Calculated properties

GaRuCd (Cmcm) by PBEsol+DMFT → Sommerfeld constant 3.213 mJ/(mol K²)
Cu5Pd12Sr2 (R-3m) by DFT (r2SCAN) → energy above the convex hull 37 meV/atom, cohesive energy 4.06 eV per atom, density of states at the Fermi energy 0.65 per eV per atom, unrenormalised electronic heat capacity coefficient 29.3 mJ/(mol K²), calculated density 9.49 g/cm³
sulvanite copper niobium sulfide (Cu3NbS4) (P-43m) by a learned potential, quasi-harmonic to first order, at constant pressure, without any electrons' part, on a structure that the potential relaxed and DFT didn't → molar heat capacity Cp at 300 K using a machine-learning force field 180.8 J/(mol K)
monoclinic hafnium dioxide (HfO2) by PBEsol, harmonic, at constant volume → constant-volume heat capacity at 298 K (PBEsol, harmonic approximation) 56.7 J/(mol K) [experimental value: heat capacity 60.3 J/(mol K) (298.15 K, evaluated compilation)]
Ir4Ru3Fe (C2/m) by DFT (r2SCAN) → energy above the convex hull 74 meV/atom, cohesive energy 6.52 eV per atom, density of states at the Fermi energy 0.88 per eV per atom, unrenormalised electronic heat capacity coefficient 16.64 mJ/(mol K²), calculated density 17.02 g/cm³, ΔEf with SOC -0.023 eV per atom
Zn5AuCo (P4/mmm) by DFT (r2SCAN) → energy above the convex hull 79 meV/atom, cohesive energy 2.27 eV per atom, density of states at the Fermi energy 0.36 per eV per atom, unrenormalised electronic heat capacity coefficient 6.02 mJ/(mol K²), calculated density 9.39 g/cm³, ΔEf with SOC -0.058 eV per atom
Ir6CrMo (P4/mmm), -1.5% uniaxial deformation along [100] by PBEsol+DMFT → Sommerfeld constant 42.504 mJ/(mol K²)
CuPd5Ti2 (I4/mmm) by PBEsol+DMFT → Sommerfeld constant 38.312 mJ/(mol K²)
Ba4Nb3O10 (I4/mmm) by DFT (r2SCAN) → S_vib(50 K) 31 J/(mol K), S_vib(100 K) 110 J/(mol K), S_vib(200 K) 269 J/(mol K), S_vib(298 K) 398 J/(mol K), S_vib(600 K) 665 J/(mol K), S_vib(1000 K) 876 J/(mol K)
Pd4SbTe (Cmc21) by DFT (r2SCAN) → energy above the convex hull 99 meV/atom, cohesive energy 3.87 eV per atom, density of states at the Fermi energy 0.35 per eV per atom, unrenormalised electronic heat capacity coefficient 4.98 mJ/(mol K²), calculated density 9.48 g/cm³, ΔEf with SOC -0.319 eV per atom
Au2NiGeO4 (P2/m) by r2SCAN+U → isochoric molar heat capacity at 50 K 34.4 J/(mol K), isochoric molar heat capacity at 100 K 71.2 J/(mol K), isochoric molar heat capacity at 200 K 126.4 J/(mol K), isochoric molar heat capacity at 298 K 156.0 J/(mol K), isochoric molar heat capacity at 600 K 186.4 J/(mol K), isochoric molar heat capacity at 1000 K 194.4 J/(mol K)
Hf4Zn (I4/mmm) by DFT (r2SCAN) → energy above the convex hull 42 meV/atom, cohesive energy 5.46 eV per atom, density of states at the Fermi energy 1.02 per eV per atom, unrenormalised electronic heat capacity coefficient 12.05 mJ/(mol K²), calculated density 12.47 g/cm³, ΔEf with SOC -0.081 eV per atom
non-crystalline (SnO2)0.77(ZnO)0.13(WO3)0.1 by r2SCAN+rVV10 (remark: a learned potential made the glass) → phonon contribution to the entropy at 300 K 2.43 k_B per atom, zero-point energy (ZPE) 68.9 meV/atom
Co21W2B6 (Fm-3m) by DFT (r2SCAN) → 300 K volume 9.81 Å³ per atom, density ρ at T = 300 K 9.75 g/cm³, bulk modulus K0 in the static approximation 262 GPa, bulk modulus K at T = 0 K 256 GPa, bulk modulus K at T = 300 K 252 GPa, isobaric heat capacity at 300 K 629 J/(mol K) [experimental value: volume 9.97 Å³/atom (diffraction)]
Sb3Se4 (C2/m) by r2SCAN+rVV10 → energy above the convex hull 137 meV/atom, cohesive energy 2.88 eV per atom, density of states at the Fermi energy 0.27 per eV per atom, unrenormalised electronic heat capacity coefficient 4.48 mJ/(mol K²), calculated density 5.57 g/cm³, ΔEf with SOC -0.132 eV per atom
Al2GaP3 (C2221) by DFT (r2SCAN) → minimum optical phonon frequency ω_min at the Γ point (imaginary modes negative) 107.0 1/cm, average linear CTE at 300 K 3.802 10⁻⁶/K, Grüneisen coefficient at a temperature of 300 K 0.607, Cp(300 K) 125.34 J/(mol K), entropy at 298.15 K 131.16 J/(mol K)
bcc zirconium (Zr) by DFT (r2SCAN) → energy above the convex hull 131 meV/atom, cohesive energy 5.56 eV per atom, density of states at the Fermi energy 1.69 per eV per atom, unrenormalised electronic heat capacity coefficient 3.98 mJ/(mol K²), calculated density 6.61 g/cm³ [experimental value: density 6.44 g/cm³ (β, bcc, high-temperature phase); Zr (P63/mmc): Sommerfeld coefficient 2.8 mJ/(mol K²) (normal state, high-purity sample, low-temperature calorimetry); Zr (hcp, P63/mmc): cohesive energy 146 kcal/mol (heat of sublimation)]
MgHgSe2 (Pmn21) by r2SCAN+rVV10 → isochoric molar heat capacity at 50 K 41.2 J/(mol K), isochoric molar heat capacity at 100 K 68.0 J/(mol K), isochoric molar heat capacity at 200 K 88.4 J/(mol K), isochoric molar heat capacity at 298 K 94.4 J/(mol K), isochoric molar heat capacity at 600 K 98.4 J/(mol K), isochoric molar heat capacity at 1000 K 99.2 J/(mol K)
Co2NbY2 (Immm) by DFT (r2SCAN) → energy above the convex hull 64 meV/atom, cohesive energy 4.86 eV per atom, density of states at the Fermi energy 0.75 per eV per atom, unrenormalised electronic heat capacity coefficient 8.80 mJ/(mol K²), calculated density 6.63 g/cm³
ZrMg5Y4 (P4/mmm) by DFT (r2SCAN) → energy above the convex hull 39 meV/atom, cohesive energy 3.13 eV per atom, density of states at the Fermi energy 0.84 per eV per atom, unrenormalised electronic heat capacity coefficient 19.8 mJ/(mol K²), calculated density 3.55 g/cm³
BaSi (Cmcm) by DFT (r2SCAN) → energy above the convex hull 13 meV/atom, cohesive energy 3.87 eV per atom, density of states at the Fermi energy 0.38 per eV per atom, unrenormalised electronic heat capacity coefficient 1.80 mJ/(mol K²), calculated density 4.34 g/cm³
NiZnAs (F-43m) by PET-OMat, by thermodynamic integration → melting temperature from a universal interatomic potential 727 K, heat of fusion by a universal potential 39.9 kJ/mol, volume change on fusion calculated with a universal interatomic potential 2.9 %
fluorite-type cobalt disilicide (CoSi2) by PBEsol+DMFT → Sommerfeld constant 2.547 mJ/(mol K²) [experimental value: Sommerfeld coefficient 3.69 mJ/(mol K²) (low-temperature specific heat)]
ordered Sn0.5Ge0.5P (Ima2) by DFT (r2SCAN) → energy above the convex hull 99 meV/atom, cohesive energy 3.42 eV per atom, density of states at the Fermi energy 0.24 per eV per atom, unrenormalised electronic heat capacity coefficient 1.14 mJ/(mol K²), calculated density 5.21 g/cm³, ΔEf with SOC 0.063 eV per atom
ordered Hf2Zr0.5Ti0.5N2 (P2/m) by PBEsol+DMFT → Sommerfeld constant 3.795 mJ/(mol K²)
PtPdRb2O4 (C2), C2 site ordering by PBEsol+DMFT → Sommerfeld constant 31.224 mJ/(mol K²)
Nb3Ge2 (P4/mbm) by r2SCAN+rVV10, harmonic, at constant volume → molar heat capacity at constant volume at 298 K (harmonic, r²SCAN) 115.5 J/(mol K)
compound Cu3Sn by DFT (r2SCAN) → volumetric change from elements to compound -9.40 %, formation enthalpy -0.744 kJ/mol, decomposition energy (compound minus competing phases) 9.2 kJ/mol, elastic modulus (E) 129 GPa, volume modulus of elasticity 125 GPa, elastic shear modulus 49 GPa
TiRuFeAl (F-43m) by PBEsol+DMFT → Sommerfeld constant 16.696 mJ/(mol K²)
BiAl2SbO8 (Cmmm) by PET-OMAD-S (machine-learned potential) → minimum optical phonon frequency ω_min at the Γ point (imaginary modes negative) 98.78 1/cm, average linear CTE at 300 K 5.052 10⁻⁶/K, Grüneisen coefficient at a temperature of 300 K 1.035, Cp(300 K) 217.6 J/(mol K), entropy at 298.15 K 188.0 J/(mol K)
Fe2Y5B6 (R-3m) by DFT (r2SCAN) → energy above the convex hull 2 meV/atom, cohesive energy 5.60 eV per atom, density of states at the Fermi energy 0.38 per eV per atom, unrenormalised electronic heat capacity coefficient 11.4 mJ/(mol K²), calculated density 5.11 g/cm³
BiNiIn (F-43m) by DFT (r2SCAN) → minimum optical phonon frequency ω_min at the Γ point (imaginary modes negative) 114.5 1/cm, average linear CTE at 300 K 16.50 10⁻⁶/K, Grüneisen coefficient at a temperature of 300 K 2.154, Cp(300 K) 76.26 J/(mol K), entropy at 298.15 K 131.85 J/(mol K)